DFT results

When orthorhombic ZrNi$_{2}$ in Cmcm is calculated with r²SCAN, the bulk modulus K is 175 GPa.
When tetragonal NbNi$_{3}$Al$_{2}$ in P4/mmm is calculated with r²SCAN, the bulk modulus K is 188 GPa.
When triclinic Ba$_{9}$Nb$_{10}$O$_{30}$ in P$\bar{1}$ is calculated with r²SCAN, the bulk modulus K is 188 GPa.
When LiTmSiO4 in Pnma is calculated with r²SCAN, the bulk modulus K is 99 GPa.
We ran r²SCAN on CaAl2O4 in Cmcm and found that its bulk modulus K is 199 GPa.
We ran r²SCAN on MgPd5 in R32 and found that its bulk modulus K is 157 GPa.
We ran r²SCAN on tetragonal PdSn$_{4}$ in P4/nbm and found that its bulk modulus K is 62 GPa. In experiments on PdSn4 (Ccce), the bulk modulus is 89 GPa (powder).
When Ti2TaNbBi2 in P4mm (1 + 1 superlattice) is calculated with GGA-PBEsol, the bulk modulus K is 133 GPa.
When cubic Ba$_{6}$Bi$_{2}$ON in Fm$\bar{3}$m is calculated with r²SCAN+rVV10, the bulk modulus K is 42 GPa.
We ran r²SCAN on hexagonal BaPd$_{2}$Sn in P6$_{3}$/mmc and found that its bulk modulus K is 59 GPa.
We ran r²SCAN on orthorhombic TiW$_{3}$ in Immm and found that its bulk modulus K is 256 GPa.
When cubic AgIn$_{5}$S$_{8}$ in F$\bar{4}$3m is calculated with r²SCAN, the bulk modulus K is 73 GPa.